Calculated properties

formula  space group  case  experimental value  functional  remark  result
hexagonal Li2O2  #194  -  optical gap = 3.0 eV (powder, 295 K, UV/Vis diffuse reflectance)  hybrid DFT (HSE06)  -  theoretical band gap E_g 4.45 eV
tetragonal AsTaO4  #88  -  -  HISS  -  softest optical mode frequency at q = 0 (negative if unstable) -222.1 cm^-1
monoclinic InSbSe  #6  V_Se, 1b site (0.08, 0.5, 0.81)  -  DD-RSH-CAM  further charges may be stable  E(2+/0) - E_VBM 0.00 eV; E_CBM - E(2+/0) 1.60 eV; acceptor ionization energy (0/−) 1.44 eV; E_CBM - E(0/−) 0.16 eV
monoclinic C10H16N4O4  #14  -  volume = 8.65 Å³/atom (100 K, diffraction)  rVV10  -  average volume per atom 9.2 Å3/atom
monoclinic Y5HfN6  #12  neutral V_N  -  DFT (r2SCAN)  -  vacancy-induced change in total magnetic moment 0.00 μ_B
WRu2Pt4  C2/m  -  -  DFT (r2SCAN)  -  ε_1 at 633 nm -14; Im(ε) at 633 nm 34
Pd5Ge  C2/m  -  -  DFT (r2SCAN)  -  lightness in the CIE L*a*b* color space 80; CIELAB red-green coordinate a* 1; color parameter b* 4; C* (CIELAB color) 5
triclinic Ag3Cu3P2S8(010) surface  #1  S-terminated, with Cu2S beneath and, on the other side, terminated by 2 S, with AgCu beneath  -  DFT (r2SCAN)  -  avg. surface energy γ_s 0.20 J/m^2; mean tensile surface stress τ (in-plane average) 0.3 N/m
monoclinic CuO  C2/c  -  formation enthalpy = -157.3 kJ/mol (tenorite, 298 K)  r2SCAN+U  -  enthalpy of formation -0.80 eV per atom
trigonal Fe3Co4Ge2  #164  -  -  DFT (r2SCAN)  not an altermagnet  degree of spin polarisation of a current flowing in the best direction 0.00 %; largest altermagnetic band splitting 0.00 eV; average altermagnetic spin splitting 0.000 eV
orthorhombic Co4AlGe  #26  -  -  r2SCAN + spin-orbit coupling  -  spin magnetization 0.80 T
orthorhombic Y2IrP  #38  -  -  DFT (r2SCAN)  -  volume-specific absorption cross-section σ_abs/V of a small sphere in H₂O (400–700 nm) 12 μm²/μm³; volume-specific absorption cross-section σ_abs/V of a small sphere in H₂O (700–1350 nm) 5.8 μm²/μm³
monoclinic Rh2ZnAl8  #12  -  -  DFT (r2SCAN)  -  Drude plasma frequency 4.54 eV; Fermi velocity v_F (rms) 7.80 ×10⁵ m/s; product of resistivity and mean free path 19.6 ×10⁻¹⁶ Ω m²; minimum plasma frequency 3.87 eV; ω_p,max 5.51 eV; ρλ product along the best axis 13.1 ×10⁻¹⁶ Ω m²
TaW3  Cmmm  -  -  DFT (r2SCAN)  -  average Bader volume of Ta 15.2 Å^3; average Bader volume of W 16.7 Å^3
triclinic SrAs2S4  #1  -  -  r2SCAN+rVV10  -  rate of change of the band gap with pressure -66.7 meV/GPa; theoretical band-gap deformation potential dE_g/d ln V 1.64 eV; theoretical slope of the minimum direct gap vs. ln(V/V_0) 1.33 eV; modulus of hydrostatic compression 24.6 GPa
tetragonal Ba5Nd8Mn4O21  #87  -  -  hybrid DFT (HSE06)  4f levels left out  theoretical band gap E_g 3.08 eV